Compound; Symmetry; Case; Method; Remark; Result; experiment
Pt2CrS6; C2/m; -; r2SCAN+rVV10; -; single-crystal elastic constant C46 4.7 GPa; -
monoclinic Zr5Ru; C2/m; -; DFT (r2SCAN); -; "interband contribution to ε2 at 0.5 eV 81; interband contribution to ε2 at 0.75 eV 53; interband contribution to ε2 at 1 eV 39; interband contribution to ε2 at 1.25 eV 28; interband contribution to ε2 at 1.5 eV 27; interband contribution to ε2 at 2 eV 23"; -
cubic NiCo; Pm-3m; -; hybrid DFT (HSE06); -; "density of states N(E) averaged over approximately EF ± 0.2 eV 0.628 states/eV per atom; spin polarization near the Fermi level -59.81 %; largest atomic spin magnetic moment 2.168 Bohr magnetons"; NiCo (Fm-3m): ordered moment = 1.8 μB (for Co, neutron diffraction)
Yb4OCl6; P63mc; -; DFT (r2SCAN); -; heat capacity per unit mass at constant volume and 298 K 0.280 kJ/(kg K); -
Sr2ZnBiAs; P21/m; -; r2SCAN shifted to the HSE06 gap + SOC; -; "theoretical onset energy in excess of the band gap Eg 0.00 eV; photon energy at which the direct absorption coefficient reaches 10 μm⁻¹ 1.54 eV; α_direct at λ = 589 nm 31 per μm; η_max of an ideal 0.5 μm thick solar cell (direct transitions only) 14.3 %"; -
PbSnBr4; C2/m; -; r2SCAN shifted to the HSE06 gap + SOC; -; "theoretical onset energy in excess of the band gap Eg 0.37 eV; photon energy at which the direct absorption coefficient reaches 10 μm⁻¹ 3.54 eV; α_direct at λ = 589 nm 0.00 per μm; η_max of an ideal 0.5 μm thick solar cell (direct transitions only) 7.4 %"; -
trigonal K3Sr2P; P-3m1; -; DFT (r2SCAN); the magnetic order is undecided; magnetization M 0.07 μB per atom; -
rhombohedral Zr5C4(10-11) surface; R-3m; 8.6 Å thick; DFT (r2SCAN); -; density of states N(E) averaged over approximately EF ± 0.2 eV 0.612 states/eV per atom; -
orthorhombic Pr3Zn11; Immm; -; DFT (r2SCAN); -; "interband contribution to ε2 at 0.5 eV 79; interband contribution to ε2 at 0.75 eV 51; interband contribution to ε2 at 1 eV 44; interband contribution to ε2 at 1.25 eV 35; interband contribution to ε2 at 1.5 eV 31; interband contribution to ε2 at 2 eV 22"; -
tetragonal Ca2OsO6; P4_2/mnm; -; DFT (r2SCAN); -; "me* in the ab plane 1.6 m0; effective electron mass in the c direction 2.4 m0"; -
tolbachite (copper(II) chloride); -; -; vdW-DF-cx; -; "a-axis lattice constant 6.814 Å; unit cell dimension b 3.282 Å; c 6.679 Å; lattice parameter β 120.16 deg"; a = 6.904, b = 3.3, c = 6.824 Å (298 K, powder X-ray diffraction, on the paper's own axes)
monoclinic NaMgCuSe2; P2/c; -; MACE-MPA-0 (machine-learned potential); -; bulk modulus K 18 GPa; -